Computed values

According to r2SCAN, Al4PtSr in Cmcm, no. 63 has a n(Pt 5d) per atom summed over filled states of 9.1, a mean energy of the filled platinum 5d states measured from the Fermi level of -4.46 eV, a n(Al 3p) per atom summed over filled states of 2.2 and a mean energy of the filled aluminum 3p states measured from the Fermi level of -3.03 eV.

According to r²SCAN+rVV10, the MgCu2(100)/tetragonal ZrO2(001) interface has a minimum interfacial distance of 1.99 Å and an interfacial dipole energy of -0.362 eV.

According to HSE06, a Se-for-Al substitution in 2H delafossite AgAlO2 (substituted fraction x = 1/8) has a calculated maximum bandgap in the neighbourhood of the Fermi energy of 2.004 eV and a calculated energy gap between occupied and unoccupied states of 0.000 eV. Measurements on undoped AgAlO2 (Pna21) find a band gap of 2.95 eV (powder).

According to r2SCAN, Br3ClCs2Ge in Immm, no. 71 (ε_biax = -2% in the (001) plane) has an effective mass of electrons of 0.17 m₀.

According to vdW-DF-cx, a Fe-for-W substitution in O3W in P-42_1m, no. 113 (substituted fraction x = 1/8) has a calculated energy gap between occupied and unoccupied states of 0.000 eV.

At the HSE06 level, PrNHCl in P63mc (remark: 4f levels left out) shows a calculated bandgap of 4.86 eV.

According to r²SCAN+U, FeO6ScTe in P4_2nm, no. 102 (calculated at 600 K) has a cutoff frequency for 50% of the phonon heat transport of 85 cm-1 and a cutoff frequency for 90% of the phonon heat transport of 200 cm-1.

According to r2SCAN, Cu2HgSiSe3S in Cm has an average phonon frequency of the Cu atoms of 113 cm-1, an average phonon frequency of the Hg atoms of 58 cm-1, an average phonon frequency of the Si atoms of 351 cm-1, an average phonon frequency of the Se atoms of 158 cm-1 and an average phonon frequency of the S atoms of 265 cm-1.

According to r2SCAN, NbMo2CrN4 in P3m1 (P3m1 order with 4% unlike pairs) has a density of 8.367 g/cm3, a mean nearest-neighbor separation of 2.140 Å, a cell parameter a of 2.844 Å and a lattice parameter c of 22.26 Å.

According to HSE06, AgS2IO8 in C2/m has a calculated bandgap of 3.10 eV.

According to r2SCAN, Ga3PdRu2 in P4/mmm, no. 123 has an average interband dielectric loss factor ε″ over the 800–2500 nm band of 22.

At the r2SCAN level, Al2GaSc6 in P4_2/mnm, no. 136 shows a paramagnetic Curie temperature θp of 30 K.

According to HSE06, Cd6O8Pt in Fm-3m, no. 225 has a calculated minimum direct band gap of 1.14 eV.

According to HSE06, Gd3MnGaS7 in P63 has a calculated minimum direct band gap of 2.87 eV.

According to r²SCAN+U, CsF6Mo in Immm, no. 71 has a n(Cs 5p) per atom summed over filled states of 6.0, an occupied Cs 5p band center relative to the valence band maximum of -6.40 eV, a n(Mo 4d) per atom summed over filled states of 3.1, an occupied Mo 4d band center relative to the valence band maximum of -5.41 eV, a n(F 2p) per atom summed over filled states of 5.5 and an occupied F 2p band center relative to the valence band maximum of -4.24 eV.

According to Boltzmann equation in PET-OMat, on a structure that the potential relaxed and DFT didn't, HgNiO2 in R-3m, no. 166 (temperature: 300) has a relative weight of the Wigner coherence term in κ_lat at 300 K (BTE with an ML interatomic potential) of 0.66 %, a four-phonon scattering rate normalized to the total rate for heat-carrying phonons at 300 K (BTE with MLP force constants) of 7.6 %, a Λ at κ_cum/κL = 0.5 (MLP-based phonon BTE, 300 K) of 69.6 nm, an a-axis lattice thermal conductivity at 300 K (BTE, machine-learned potential) of 13.99 W m⁻¹ K⁻¹, a MLIP-BTE κl ∥ b at 300 K of 13.99 W m⁻¹ K⁻¹ and a c-axis phonon thermal conductivity κph at T = 300 K (Boltzmann transport equation, MLFF) of 28.27 W m⁻¹ K⁻¹.